First-principles data

[r²SCAN] orthorhombic CsSnBi in C222_1, orthorhombic, temperature: 300: lattice thermal conductivity along c at 300 K by the Boltzmann equation in r2SCAN = 0.25 W/(m K)
[r²SCAN] orthorhombic YRh5P2 in Immm, orthorhombic: formation energy = -0.91 eV/atom
[r²SCAN] orthorhombic Y2Ga3 in Cmcm, orthorhombic: shear modulus = 56.5 GPa, Young's modulus = 136 GPa, Poisson ratio = 0.21, density = 5.81 g/cm³, hydrostatic bulk modulus = 75.8 GPa, universal anisotropy index = 0.21
[HSE06 with spin–orbit coupling] interface of MgS0.1875Se0.5625Te0.25 with Hg0.0625Cd0.625Mg0.3125Se (substrate: ZnTe(001)): electron barrier from the first layer into the second = -1.031 eV, hole barrier from the first layer into the second = -0.051 eV, calculated first layer's gap = 2.894 eV, calculated second layer's gap = 1.812 eV
[GGA-PBEsol] tetragonal NbCoRuSi2 in I-4m2, tetragonal: bulk modulus = 219 GPa
[r²SCAN] orthorhombic BaAuIn2 in Cmcm, orthorhombic: mean Bader basin volume (Ba) = 29.3 Å³, mean Bader basin volume (Au) = 28.7 Å³, mean Bader basin volume (In) = 28.5 Å³
[r2SCAN+D3(BJ)-ATM] trigonal Hf4ZrSSe9 in P3m1, trigonal, neutral missing selenium atom (v_Se) (site 3 of 9), 45-atom cell, from the pure elements (remark: doubtful: it includes the strain energy of another functional's geometry): formation energy = 4.10 eV
[GGA-PBEsol] monoclinic In4Sn5 in C2/m, monoclinic, (010) surface, 7.2 Å film: surface energy = 0.42 J/m2
[GGA-PBEsol] tetragonal Ba2ZnWO6 (barium zinc tungstate) in I4/mmm, tetragonal, on the lattice of Sr2ZnWO6 (remark: without LO-TO splitting): highest zone-center phonon frequency = 871 cm-1; vs measured: unstrained Ba2ZnWO6 (Fm-3m): highest zone-centre phonon = 822 cm⁻¹ (powder, Raman)
[r²SCAN] tetragonal Sr2RuRh3Si4 in P-4m2, tetragonal (remark: metallic, and in good metals electrons carry most of the heat): bulk over shear modulus = 1.27, longitudinal sound speed = 5.35 km/s, transverse sound speed = 3.32 km/s, mean sound speed = 3.66 km/s, Debye temperature = 415 K, minimum lattice thermal conductivity = 0.97 W/(m K)
[r²SCAN] orthorhombic Sc3RhAg in Cmcm, orthorhombic: calculated band gap = 0.00 eV
[r²SCAN] orthorhombic Ti6RuZn5 in Cmmm, orthorhombic: states at the Fermi level per eV per atom of its element (Ti 3d) = 0.37, states at the Fermi level per eV per atom of its element (Ru 4d) = 0.075, states at the Fermi level per eV per atom of its element (Zn 3d) = 0.005
[r²SCAN] monoclinic Sr3Co2Ga3 in C2/m, monoclinic: plasma frequency = 2.90 eV, rms Fermi velocity = 3.58 ×10⁵ m/s, resistivity times mean free path = 23.6 ×10⁻¹⁶ Ω m², lowest plasma frequency = 1.97 eV, highest plasma frequency = 3.98 eV, resistivity times mean free path along best axis = 14.6 ×10⁻¹⁶ Ω m²
[r2SCAN+rVV10] cubic Ba2CrNbO6 in Fm-3m, cubic (remark: not the ground state; doubtful: it includes the strain energy of another functional's geometry): formation energy = -3.16 eV/atom
[r²SCAN] hexagonal LaRh6Sn4 in P-6m2, hexagonal: field gradient Vzz (La) = -5.80 ×10²¹ V/m², field gradient's asymmetry (La) = 0.00, quadrupole coupling size (La) = 28.9 MHz, highest NQR line (La) = 6.19 MHz
[HSE06] tetragonal Nb6TaZn in I4/mmm, tetragonal: lowest optical phonon at the zone centre (negative if imaginary) = 70.66 cm⁻¹
[HSE06] post-perovskite magnesium metagermanate, (011) surface, terminated by O over O and O, from the bulk band edges: surface electron affinity = 4.75 eV
[HSE06] cubic K3SbS4 (potassium tetrathioantimonate) in I-43m, cubic: calculated least direct gap = 3.44 eV, calculated band gap with spin-orbit coupling = 3.36 eV, calculated least direct gap with spin-orbit coupling = 3.44 eV
[GGA-PBEsol] tetragonal Al2SnSe in I-42d, tetragonal, +3% biaxial strain in the (110) plane, other dimensions held (remark: doubtful): mean electronic relative permittivity = 14.43, long-wavelength refractive index (mean over directions) = 3.799
[HSE06] Y3AcAu4Sn4 in P-43m: calculated least direct gap = 0.27 eV
[r²SCAN] orthorhombic ZnSb2 in Immm, orthorhombic: volume = 24.7 Å³/atom
[LDA] triclinic ZnCdAl2Cl8 in P1, triclinic (remark: doubtful): hole mass (harmonic mean over directions) = 2.845 m_e
[GGA-PBEsol] orthorhombic Fe5Sn2Si in Cmmm, orthorhombic, +1.5% uniaxial strain along [010] (remark: not the ground state): lattice constant a = 5.732 Å, lattice constant b = 12.22 Å, lattice constant c = 5.735 Å, density = 9.003 g/cm³, mean distance to the nearest neighbour = 2.472 Å, shortest distance from Sn to its first shell of neighbours = 2.643 Å
[PET-OMAD-S (machine-learned potential)] rhombohedral MgCoNi3O8 in R-3m, rhombohedral, -3% biaxial strain in the (11-20) plane: volume = 9.6 Å³/atom